[DFT (PBEsol)] scheelite hafnium germanate: Hill shear modulus = 99.52 GPa, E_VRH = 261.8 GPa, C11 = 434.9 GPa, C12 = 179.1 GPa, C13 = 141.8 GPa
[DFT (PBEsol)] antifluorite potassium telluride, (001) in-plane biaxial strain of -2%: bulk modulus K = 16 GPa
[DFT (PBEsol)] AlP in P63mc, on the lattice of AlAs: static dielectric constant ε_0 = 11.5; vs experiment: unstrained AlP (F-43m): static permittivity = 9.8 (300 K)
[DFT (PBEsol)] rock-salt TiC in Fm-3m, at 6 GPa: density of states within about 0.2 eV of the Fermi energy = 0.148 states/eV per atom, Drude plasma energy ħω_p averaged over directions = 3.595 eV, (ρλ)_avg over directions = 23.94 10⁻¹⁶ Ω m²
[hybrid DFT (HSE06)] SbI3 in P63/mmc: calculated E_g = 2.28 eV; vs experiment: SbI3 (R-3): band gap = 2.3 eV
[DFT (PBE)] rock-salt MgS in Fm-3m: hole eff. mass (directional harmonic avg.) = 0.497 m_e, Hill shear modulus = 52.01 GPa, E_VRH = 126.5 GPa, C11 = 139.7 GPa, C12 = 41.49 GPa
[r2SCAN+rVV10] rubidium nickel oxide RbNi3O6 in No. 12: theoretical density = 4.37 g/cc, energy above the convex hull of competing phases = -20 meV atom⁻¹, cohesive energy per atom = 4.49 eV atom⁻¹
[GW (G₀W₀@PBE)] hawleyite (cadmium sulfide), ε = +3.6% along [111], all other strain components zero: calculated E_g = 1.76 eV; vs experiment: unstrained CdS (sphalerite, F-43m): band gap = 2.4 eV
[DFT (PBE)] LuOHF2 in No. 62: calculated E_g = 5.25 eV
[r2SCAN+rVV10] rubidium manganese arsenide RbMnAs in No. 129: largest local moment = 4.09 μB, magnetization = 0.00 T, magnetic energy difference ΔE = E_other − E_FM (lowest-energy other order) = -354 meV per magnetic atom; vs experiment: ordered moment = 4.05 μB (for Mn, at 10.6 K, by neutron diffraction)
[PET-OMat-S (machine-learned potential)] pyrite-type platinum dibismuthide, (001) face, 6.7 Å thick: specific surface energy = 0.46 J/m2
[DFT (r2SCAN)] nickel indium lead sulfide Ni3InPbS2 in No. 166: ΔH_f = -0.42 eV atom⁻¹
[PBE+U] sodium lithium vanadium oxide Na3Li4VO6 in No. 146: highest spin magnetic moment among all atomic sites = 0.000 μB
[DFT (PBE)] rubidium iron fluoride Rb2FeF6 in No. 139: theoretical density = 3.38 g/cc, cohesive energy per atom = 3.94 eV atom⁻¹
[hybrid DFT (HSE06)] RbVB2O6 in Cc: calculated minimum direct energy gap = 4.08 eV
[DFT (PBEsol)] intermetallic IrZn2 in No. 63: ΔH_f = -0.23 eV atom⁻¹
[DFT (r2SCAN)] intermetallic VNiPt in No. 44: ΔH_f = -0.45 eV atom⁻¹
[DFT (PBEsol)] Mg3STe2 in No. 119: lowest zone-center optical phonon frequency (negative if imaginary) = 45.42 1/cm, orientationally averaged electronic relative permittivity ε_r,∞ = 5.294, average lattice thermal conductivity at room temperature = 5.870 W/(m K), κ_L perpendicular to c at room temperature = 6.940 W/(m K), directionally averaged lattice thermal conductivity at room temperature without isotope scattering = 6.049 W/(m K), mean long-wavelength refractive index = 2.301
[r2SCAN+rVV10] yavapaiite-type BaSnP2O8: volume = 13.9 Å^3/atom; vs experiment: volume = 14.13 Å³/atom (293 K, diffraction)
[r2SCAN+rVV10] magnesium mercury selenide MgHgSe2 in No. 122: magnetic moment = 0.00 Bohr magnetons per atom
[DFT (r2SCAN)] CoMnVN3 in Cc: theoretical density = 5.12 g/cc, cohesive energy per atom = 5.08 eV atom⁻¹, density of states at the Fermi level = 0.176 per eV per atom
[hybrid DFT (HSE06)] Pb2CdF6 in P-62m: volume = 14.3 Å^3/atom
[DFT (r2SCAN)] KTaP4O13 in No. 19: maximum thickness-mode coupling k_t² for longitudinal bulk acoustic waves = 0.1 %, maximum longitudinal piezoelectric strain coefficient = 0.6 pC/N, maximum longitudinal piezoelectric stress coefficient = 0.05 C m⁻², maximum effective transverse piezoelectric coefficient e31,f = 0.07 C m⁻², highest longitudinal piezoelectric g constant = 8.5 mV m/N, largest ratio of the squared effective piezoelectric coefficient e31,f to the absolute permittivity = 0.1 GPa
[DFT (PBE)] URbTeSe in No. 166: ΔH_f = -1.02 eV atom⁻¹
[r2SCAN+D3(BJ)-ATM] lithium tantalum niobium oxide Li2TaNbO6 in No. 148, (11-20) face, 10.3 Å thick (remark: doubtful: the cells may differ in a second way, such as a distortion that only some of them made, so their differences needn't come from the stated change): calculated E_g = 3.69 eV
[PET-OMAD-S (machine-learned potential)] MgGeN2 in P3m1, +1.5% biaxial strain in the (0001) plane: volume = 12.3 Å^3/atom
[SevenNet-l3i5+D3(BJ) (machine-learned potential)] Ge2SiP3 in No. 8, two-dimensional crystal, layer count 2: cleavage energy E_cl = 0.49 J/m2
[hybrid DFT (HSE06)] sodium nickel sulfide Na2NiS2 in No. 36: calculated E_g = 2.40 eV
[DFT (PBE)] KZrS2 in P63/mmc: volume = 22.5 Å^3/atom
[r2SCAN+rVV10] calcium yttrium sulfide Ca2Y2S5 in No. 36: theoretical density = 3.25 g/cc, cohesive energy per atom = 5.58 eV atom⁻¹
[r2SCAN+rVV10] cesium tetrachloromercurate in No. 20: magnetic moment = 0.00 Bohr magnetons per atom
[DFT (r2SCAN)] PbSrSiS4 in No. 62: theoretical density = 4.14 g/cc, energy above the convex hull of competing phases = 46 meV atom⁻¹, cohesive energy per atom = 4.25 eV atom⁻¹